Q: What does a calculation of effective masses (r2SCAN on HSE06+D3's structure, without spin-orbit coupling) give for As1 I3 in No. 148?
A: The average effective mass of holes is 1.59 m0, the electron effective mass for density of states calculations is 2.99 m0, the electron effective mass in the lightest direction is 1.00 m0, the effective electron mass m_n* in the direction of largest mass is 1.03 m0, the interband spacing to the next-higher band at the electron band edge is 0.17 eV and the hole density-of-states effective mass is 4.76 m0.

Task: estimate the r2SCAN+rVV10 result for the (0001) surface of MgI in P-3m1.
Answer: E_vac − E_VBM 4.7 eV

Task: estimate the DFT-r2SCAN result for B2 VRu in No. 221 (sheared by +1.8% between the [001] and [110] axes).
Answer: D(E) averaged from about 0.2 eV below to about 0.2 eV above E_F 1.490 states/eV per atom, average band velocity magnitude at E_F 3.225 10⁵ m/s, free-carrier plasma energy averaged over all directions 5.985 eV, directionally averaged resistivity–mean free path product 5.150 10⁻¹⁶ Ω m², strain energy per atom 1.594 meV per atom and shear stress 2.019 GPa

Task: estimate the PET-OMAD-S (machine-learned potential) result for MgCdZnTe3 in P3m1.
Answer: formation energy -0.5 eV/atom

Q: What does DFT-r2SCAN give for CuScS2 in P3m1?
A: The cell volume per atom is 18 Å³/atom.
Experimentally, it has a volume of 18.40 Å³/atom (diffraction).

Task: estimate the DFT-r2SCAN result for Mg1 Y1 in No. 227.
Answer: formation energy 0.1 eV/atom
As measured, Mg1 Y1 (Pm-3m) has a formation enthalpy of -25.2 kJ/mol (powder).

Task: estimate the DFT (LDA) result for Ba1 Pt5 Si1 in No. 123.
Answer: TDDFT reflectance at 58.4 nm 15.8 %, TDDFT reflectance at 30.4 nm 1.91 %, attenuation length at a wavelength of 58.4 nm from time-dependent DFT 5.9 nm and attenuation length at a wavelength of 30.4 nm from time-dependent DFT 12.5 nm

Q: What does DFT-HSE06 give for Cs1 O2 Sc1 in No. 166?
A: The theoretical bandgap energy is 3.6 eV.